intermetallic Pt2Ag5Au5 (Pmma, No. 51), SL with (m, n) = (2, 2) by PET-MAD-S 1.6 (machine-learned potential) => V/N 17.2 Å3/atom
Tl2CrCl5 (P4/mmm) by r²SCAN+U+rVV10 => V/N 27.8 Å3/atom
HgCd3Se2Te2 (R3m, No. 160), (10-10) biaxial strain, ε = -1% by r²SCAN => V/N 31.8 Å3/atom
intermetallic NbRu7 (P-6m2, No. 187) by optB86b-vdW => V/N 14.0 Å3/atom
lutetium platinum phosphide LuPtP (P-6m2, No. 187) by r²SCAN => V/N 18.2 Å3/atom
intermetallic Sc2Rh2Al (Immm, No. 71) by r²SCAN => V/N 17.5 Å3/atom
intermetallic Ba3Zn2In3 (Cmcm, No. 63) by r²SCAN => V/N 32.1 Å3/atom
X2-Sc2SiO5 by r²SCAN => V/N 11.8 Å3/atom
sodium lithium zinc sulfide NaLiZnS2 (P3m1, No. 156), (0001) biaxial strain, ε = -0.75% by BLYP+D3 => V/N 18.0 Å3/atom
thallium indium selenide TlInSe2 (R-3m, No. 166) by r²SCAN+rVV10 => V/N 26.7 Å3/atom; vs lab value: TlInSe2 (I4/mcm): volume = 27.90 Å³/atom (diffraction)
Si2S3O (C2, No. 5) by DFT-LDA => V/N 19.3 Å3/atom
CaMgSF2 (P4mm, No. 99) by r²SCAN => V/N 16.1 Å3/atom
ScZr2MgN (P4/mmm) by DFT-LDA => V/N 17.4 Å3/atom
intermetallic VMo (Cmmm, No. 65) by r²SCAN => V/N 14.4 Å3/atom
francium potassium yttrium iodide Fr2KYI6 (Fm-3m, No. 225) by GGA-PBEsol => V/N 49.0 Å3/atom
K14Mg13ZnH16F26 (P-42m, No. 111) by r²SCAN => V/N 12.6 Å3/atom
C12H10CuN12 (P-1, No. 2), (001) biaxial strain, ε = +0.75% by PET-OMat-S+D3(BJ) (machine-learned potential) => V/N 11.0 Å3/atom; vs lab value: unstrained C12H10CuN12 (P-1): volume = 10.92 Å³/atom (293 K, diffraction)
gadolinium iodide GdI3 (C2/m, No. 12) by r²SCAN+rVV10 => V/N 43.4 Å3/atom
LiTaRuGe (F-43m) by r²SCAN => V/N 14.1 Å3/atom
Nb2SnC MAX phase (P6_3/mmc, No. 194) by r²SCAN => V/N 15.9 Å3/atom
lithium gallium selenide LiGaSe2 (I-42d, No. 122) by PET-MAD-S 1.6 (machine-learned potential) => V/N 23.4 Å3/atom; vs lab value: LiGaSe2 (Pna21): volume = 22.98 Å³/atom (diffraction)
intermetallic Ni43Au14Al2 (P-3, No. 147) by r²SCAN => V/N 12.4 Å3/atom
magnesium gallium telluride MgGaTe3 (P2_1/m, No. 11) by r²SCAN+rVV10 => V/N 31.6 Å3/atom
Rb3Bi3Te2SSe3 (Cm, No. 8) by r²SCAN+rVV10 => V/N 33.3 Å3/atom
calcium magnesium germanide CaMgGe (P-62m, No. 189), ε_[0001] = +2.4%, uniaxial by DFT-LDA => V/N 22.1 Å3/atom
scandium hafnium zirconium nitride Sc3Hf2ZrN6 (C2/m, No. 12) by r²SCAN => V/N 11.6 Å3/atom
barium platinum gallium silicide Ba2Pt4Ga3Si (P-4m2, No. 115) by r²SCAN => V/N 20.7 Å3/atom
monoclinic GaTe by LAK => V/N 33.5 Å3/atom; vs lab value: volume = 29.94 Å³/atom (diffraction)
intermetallic CaLuZn (I4mm, No. 107) by rMS-RPBEl => V/N 27.6 Å3/atom
Y3Ni4Sn13 (Pm-3n) by r²SCAN+U => V/N 21.9 Å3/atom
UTe2Cl (Cmcm) by r²SCAN+rVV10 => V/N 29.4 Å3/atom
intermetallic Ca3Au8Bi (R3m, No. 160) by r²SCAN => V/N 21.3 Å3/atom